DFT results

[DFT-r2SCAN] Pd7SnBi2As2 (I4/mmm): palladium 4d occupation number per atom = 9.3, occupied Pd 4d band centre relative to EF = -3.41 eV, tin 5s occupation number per atom = 1.4, occupied Sn 5s band centre relative to EF = -7.93 eV, tin 5p occupation number per atom = 2.5, occupied Sn 5p band centre relative to EF = -4.37 eV
[DFT-r2SCAN] Ca3Si9B36C (R3m, No. 160): optical dielectric constant = 8.78, ε0 − ε∞ = 1.95, refractive index (RI) = 2.96, birefringence Δn = 0.070, reflectivity below the band gap = 0.245, electronic dipole polarizability = 84.8 Å³ per formula unit
[DFT-r2SCAN] Mg3In5 (I4/mmm, No. 139): electronic density of states at the Fermi level N(EF) = 0.36 per eV per atom
[r2SCAN+rVV10] a-Si0.62Mg0.38O0.572N0.699 (remark: a learned potential made the glass; this method failed its lab check; its conductivities tend to be low): Allen–Feldman κ at 600 K = 1.51 W/m·K
[r2SCAN+rVV10 shifted to the HSE06 gap] Rb2PtAs2 (Cmcm): refractive index extrapolated to infinite wavelength = 2.83, optical dielectric constant = 8.03, index of refraction at 589 nm = 3.84, zero-frequency electronic birefringence Δn(0) = 0.303, birefringence (λ = 589 nm) = 0.899, direct absorption edge (α = 1 μm⁻¹) = 1.89 eV
[r2SCAN with HSE06 band edges] Bi12GeO20 (I23), interstitial O, in the growth that favours it most (remark: further charges may be stable): E_form (EF at midgap) = 1.70 eV
[r2SCAN+rVV10] In5Br3Cl2 (C2/m, No. 12): ΔE(VB1–VB2) = 0.48 eV
[r2SCAN+rVV10 with HSE06 band edges] TiSnO3 (P21/m), Nb on Ti's site: charge-state transition level (-1/0) referenced to the VBM = 2.58 eV, charge-state transition level (-1/0) under the CBM = 0.50 eV
[DFT-HSE06] MgZn4S3Se2 (Imm2, No. 44): calculated minimum vertical band gap = 2.954 eV
[DFT-r2SCAN] Y2MnC2 (C2/m, No. 12): second-order elastic constant C44 = 52.6 GPa, second-order elastic constant C55 = 67.6 GPa, second-order elastic constant C66 = 61.4 GPa, second-order elastic constant C15 = 5.3 GPa, second-order elastic constant C25 = -9.7 GPa, second-order elastic constant C35 = 21.9 GPa
[DFT-r2SCAN] Ti2FeNi (Fm-3m, No. 225): on-site magnetic moment m_Ti = -0.33 Bohr magnetons, on-site magnetic moment m_Fe = 1.59 Bohr magnetons, on-site magnetic moment m_Ni = 0.52 Bohr magnetons
[DFT-r2SCAN] Mg8GaSn2 (C2/m, No. 12): CIELAB lightness L* = 87, color coordinate a* = 0.00, CIELAB b* (+ yellow, − blue) = -3, C* = 3
[DFT-PBEsol] Pd4Bi3 (I4/mmm, No. 139), neutral vacancy on the Pd sublattice (V_Pd) (14-fold site), 35 atoms/cell: mean density of states in a window of roughly ±0.4 eV centred on EF = 0.383 states/eV per atom
[DFT-r2SCAN] LiAgS (Fddd, No. 70): formation energy relative to the convex hull = 0.0 meV atom⁻¹, atomisation energy per atom = 3.29 eV per atom, ρ = 4.32 g/cm^3
[r2SCAN+U] NiGa2O4 (Cm): mean atomic volume = 10 Å^3/atom
[PET-OMAD-S (machine-learned potential)] D024 TiPt3, +0.5% equibiaxial strain in (10-10): mean atomic volume = 15 Å^3/atom; vs experimental value: unstrained TiPt3 (P-3m1): volume = 14.61 Å³/atom (diffraction)
[DFT-r2SCAN] Ba6Ru2ON6 (R-3, No. 148): nitrogen 2p occupation number per atom = 4.2, occupied N 2p band centre relative to EF = -3.10 eV
[DFT-PBEsol] Cs2K2Mg4SbP3 (I4mm) (remark: without LO-TO splitting): highest optical phonon frequency at Γ = 331 cm⁻¹
[r2SCAN+rVV10] C7H17NaO10 (P2_1, No. 4): hydrogen 1s occupation number per atom = 0.5, normalized first moment of the occupied H 1s projected density of states about the VBM = -5.60 eV, carbon 2p occupation number per atom = 2.4, normalized first moment of the occupied C 2p projected density of states about the VBM = -5.10 eV, oxygen 2p occupation number per atom = 4.8, normalized first moment of the occupied O 2p projected density of states about the VBM = -3.45 eV
[DFT-HSE06] amorphous TiO2, S on O's site, mean over sites (remark: this method failed its lab check; a learned potential made the glass): charge-state transition level (0/+2) referenced to the VBM = 2.78 eV, charge-state transition level (0/+2) under the CBM = 1.46 eV
[r2SCAN+rVV10] C6H10Cl6N4Sn (P2_1/c, No. 14): formation energy relative to the convex hull = 141 meV atom⁻¹, atomisation energy per atom = 4.19 eV per atom, ρ = 2.17 g/cm^3, ΔHf (incl. SOC) = -0.476 eV per atom
[DFT-r2SCAN] ThAl2 (Fd-3m, No. 227): mean atomic volume = 22 Å^3/atom; vs experimental value: ThAl2 (P6/mmm): volume = 23.13 Å³/atom (diffraction)
[DFT-r2SCAN] NbSb3(PO4)6 (R3, No. 146): zz component of the Nb electric-field-gradient tensor in its principal axis system = 3.31 ×10²¹ V/m², EFG asymmetry (Nb) = 0.00, size of the Nb NMR quadrupolar coupling CQ = 25.6 MHz, highest Nb NQR frequency = 4.26 MHz
[r2SCAN+rVV10] ZrAsP (Pnma, No. 62): formation energy per atom = -1.0 eV per atom